Within PET-MAD corrected by r2SCAN, by thermodynamic integration, C14 zirconium dialuminide (ZrAl2) in P63/mmc is found to have a Tm of 2069 K, a latent heat of melting from a potential corrected by density functional theory of 108.0 kJ/mol and a solid-to-liquid volume change predicted by a DFT-corrected ML potential of 9.9 %. Experimentally, it has a melting point of 1922 K. orthorhombic F4MgNa2 in Pbam was studied in PET-MAD corrected by r2SCAN, by thermodynamic integration, where its Tm equals 959 K, its latent heat of melting from a potential corrected by density functional theory equals 74.2 kJ/mol and its solid-to-liquid volume change predicted by a DFT-corrected ML potential equals 11.7 %. cubic Al2Ho in Fd-3m was studied in PET-OMat corrected by r2SCAN, by thermodynamic integration, where its Tm equals 1916 K, its latent heat of melting from a potential corrected by density functional theory equals 101.7 kJ/mol and its solid-to-liquid volume change predicted by a DFT-corrected ML potential equals 12.3 %. Measurements on it find a melting point of 1803 K. CaFe2O4-type strontium indate (SrIn2O4) was studied in PET-MAD corrected by r2SCAN, by thermodynamic integration, where its Tm equals 1813 K, its latent heat of melting from a potential corrected by density functional theory equals 133.7 kJ/mol and its solid-to-liquid volume change predicted by a DFT-corrected ML potential equals 16.3 %. monoclinic strontium magnesium tungstate (Sr2MgWO6) in P21/c was studied in PET-MAD corrected by r2SCAN, by thermodynamic integration, where its Tm equals 2252 K, its latent heat of melting from a potential corrected by density functional theory equals 234 kJ/mol and its solid-to-liquid volume change predicted by a DFT-corrected ML potential equals 27.5 %.